Task: estimate the r²SCAN+rVV10 with HSE06 band edges result for the point defect Be_{Sn} in Ag₂BeSnSe₄ [I4̄] (at the chemical potential limit most favorable to the defect) (remark: further charges may be stable).
Answer: formation energy with Fermi level at valence band top (charge -2) 2.66 eV

Q: What does r²SCAN+rVV10 give for Rb₂HgPo [Fm3̄m]?
A: The volume is 40.2 Å³/atom.

Task: estimate the SevenNet-0 (machine-learned potential) result for Si₃CO₈ [C2].
Answer: lowest optical phonon at the zone centre (negative if imaginary) 47.51 cm⁻¹

Experimentally, NaVO3 (C2/c) has a band gap of 3.1 eV (powder, 295 K, diffuse reflectance).
Q: What does r²SCAN give for β-NaVO3 [Pnma]?
A: The computed band gap is 3.37 eV.